When the point defect V_Hf^{×} (13-fold site) in Hf4O in R-3, No. 148 (30-atom host supercell, O-rich regime) is calculated with HSE06 hybrid DFT (remark: doubtful: it includes the strain energy of another functional's geometry), the formation energy is 1.9 eV. When YIr2(111) [Fd-3m]/YRh2(111) [Fd-3m] is calculated with r²SCAN+rVV10, the work of separation is 4.96 J/m², the shortest distance across is 2.64 Å and the contact potential is 1.09 eV. When CGeV3 in Cmcm, No. 63 is calculated with r2SCAN meta-GGA, the resistivity rise at 300 K is 0.41 % per K, the resistivity at 77 K is 5.2 μΩ cm, the resistivity of 8nm wire along best of three axes at 300 K is 37 μΩ cm, the current weighted mean free path at 300 K is 3.1 nm, the Drude lifetime at 300 K is 9.9 fs and the electronic thermal conductivity by Wiedemann Franz at 300 K is 14 W/(m K). When YH3 in Fm-3m is calculated with r2SCAN meta-GGA, the absorption of a small sphere in water (400 to 700 nm) is 13 μm²/μm³ and the absorption of a small sphere in water (700 to 1350 nm) is 3.9 μm²/μm³. We ran r²SCAN+rVV10 on AlLaSe3 in C2/m, No. 12 and found that its formation energy is -1.6 eV per atom. When O12W3Y2 in C2/c, No. 15 is calculated with HSE06 hybrid DFT, the calculated least direct gap is 5.38 eV, the density is 6.63 g/cm³ and the energy above competing phases is 45 meV/atom. Experiment gives O12W3Y2 (Pbcn) a density of 4.4 g/cm³. We ran DFT (PBEsol) on Heusler Au2InY and found that its volume is 20 Å³ per atom. In experiments on it, the volume is 20.58 Å³/atom (diffraction). We ran r2SCAN meta-GGA on CO3Sr in P-62m, No. 189 and found that its formation energy is -2.1 eV per atom. Experiment gives CO3Sr (strontianite, Pnma) a formation enthalpy of -1218 kJ/mol (298 K). We ran r²SCAN+rVV10 on amorphous gallium bismuth tellurium oxide (Ga0.38Bi0.36Te0.26O1.63) (remark: a learned potential made the glass) and found that its density is 6.599 g/cm³, its Young's modulus is 55.165 GPa, its mean coordination of the cations is 4.731, its mean bond length is 2.086 Å and its formation energy is -1.508 eV/atom. When O9S3Sc2 in P6_3/m, No. 176 is calculated with r²SCAN shifted to the HSE06 gap, the refractive index at 589 nm (across c) is 1.71 and the refractive index at 589 nm (along c) is 1.79. We ran r2SCAN meta-GGA on AlTi6Zn in P4/mmm, No. 123 and found that its nearest neighbours (Ti–Ti) is 2.84 Å, its nearest neighbours (Ti–Zn) is 2.84 Å and its nearest neighbours (Ti–Al) is 2.85 Å. We ran r2SCAN meta-GGA on NbPtTi2 in Ama2, No. 40 and found that its calculated band gap with spin-orbit coupling is 0.00 eV. When Be3ErP3 in R-3, No. 148 is calculated with r²SCAN shifted to the HSE06 gap, the refractive index at long wavelengths is 3.24, the electronic permittivity is 10.5, the refractive index at 589 nm is 3.99, the birefringence at long wavelengths is 0.305, the birefringence at 589 nm is 0.667 and the onset of direct absorption at 1 per μm is 1.82 eV. We ran r2SCAN meta-GGA on BaBiGaO4 in P2_1/m, No. 11 and found that its mean phonon frequency (Ba) is 94 cm-1, its mean phonon frequency (Bi) is 107 cm-1, its mean phonon frequency (Ga) is 248 cm-1 and its mean phonon frequency (O) is 386 cm-1. When Sc6PtSe2 in P-62m is calculated with r2SCAN meta-GGA, the unscreened plasma energy of free electrons is 2.24 eV, the least unscreened plasma energy over polarisations is 1.35 eV, the lowest plasmon is 9.99 eV, the plasmonic quality −ε1/ε2 at 633 nm is 0.29, the sunlight absorbed by an opaque piece is 45 % and the daylight through a 10 nm film is 35 %. When Al3Pt2 in P-3m1, No. 164 (+2.4% uniaxial deformation along [0001], cell otherwise fixed) is calculated with SCAN, the calculated band gap is 0.0 eV. We ran r2SCAN meta-GGA on BaN4Ta2 in Cc, No. 9 and found that its distance to the next valence band is 0.05 eV. We ran r2SCAN meta-GGA on Co2Fe15Nd2 in R-3m, No. 166 (remark: 4f moments left out) and found that its net magnetic moment is 2.2 μB per atom. When La on Hf's site next to Mg on Hf's site in monoclinic HfO2 in P21/c is calculated with HSE06 hybrid DFT, the binding energy (positive if they attract) (La_Hf(-1) + Mg_Hf(-2) → La_Hf–Mg_Hf(-3)) is -0.14 eV. We ran r2SCAN meta-GGA on Fe2HgSc6 in Immm, No. 71 and found that its density is 5.21 g/cm³, its cohesive energy is 3.91 eV/atom and its states at Fermi level is 0.92 per eV per atom. We ran r2SCAN meta-GGA on Ag2AuBa3 in Cmmm, No. 65 and found that its formation energy is -0.4 eV per atom. When K2O4PtRa in I-4m2, No. 119 is calculated with HSE06 hybrid DFT, the sizes of the largest moments within atomic spheres (Pt) is 0.71 μB and the sizes of the largest moments within atomic spheres (O) is 0.34 μB. We ran r²SCAN+rVV10 with HSE06 band edges on InGaN2(100) [Pmc2_1] [wurtzite (11-20)] on a Zn3P2(001) [P4_2/nmc] substrate and found that its valence offset (film less substrate) is -0.99 eV and its conduction offset (film less substrate) is -0.57 eV. When F6MoNaRb in P-31c, No. 163 is calculated with r²SCAN+U, the field gradient Vzz (Rb) is -3.11 ×10²¹ V/m², the field gradient's asymmetry (Rb) is 0.00, the quadrupole coupling size (Rb) is 10.0 MHz, the highest NQR line (Rb) is 5.01 MHz, the field gradient Vzz (Na) is 0.44 ×10²¹ V/m² and the field gradient's asymmetry (Na) is 0.00.